Simulation summary

Within r2SCAN meta-GGA, ZnGe in Cm is found to have a volume of 19.6 Å³ per atom.

Ni2GeO4 in Fd-3m (+1% biaxial strain in the (001) plane) was studied in PBEsol0, where its volume equals 9.8 Å³ per atom.

MoGe₂ (molybdenum germanide) in P6₂22, #180 was studied in r2SCAN meta-GGA, where its volume equals 15.0 Å³ per atom. When MoGe2 (Pnma) is measured, the volume is 15.65 Å³/atom (diffraction).

LiCuFeO₄ (lithium copper iron oxide) in Imma, #74 was studied in r²SCAN+U, where its volume equals 10.3 Å³ per atom.

the Ti-Ta-Mo compound Ti₅Ta₂Mo₅ in C2/m, #12 was studied in r2SCAN meta-GGA, where its volume equals 16.4 Å³ per atom.

Within r2SCAN meta-GGA, the Hf-Co-Sn compound HfCo₆Sn in P4/mmm, #123 (remark: doubtful) is found to have a volume of 13.1 Å³ per atom.

Within r2SCAN meta-GGA, Sc₈NSe₄S₃ in R3̄m, #166 is found to have a volume of 18.2 Å³ per atom.

the Sr-Ni-Ga compound Sr₃Ni₂Ga₃ in Cmcm, #63 was studied in r2SCAN meta-GGA, where its volume equals 23.6 Å³ per atom.

WNb₃S₇Te in Pm, #6 (pressurized to 3 GPa) was studied in r²SCAN+rVV10, where its volume equals 19.2 Å³ per atom.

FeMn₃B₂ (iron manganese boride) in Fmm2, #42 was studied in rMS-RPBEl, where its volume equals 8.5 Å³ per atom.

Within r2SCAN meta-GGA, AcMgTcO6 in P312 is found to have a volume of 13.8 Å³ per atom.

Within r²SCAN+U+rVV10, Cs₄Mn₃SnCl₁₂ (cesium manganese tin chloride) in Im3̄m, #229 is found to have a volume of 28.1 Å³ per atom.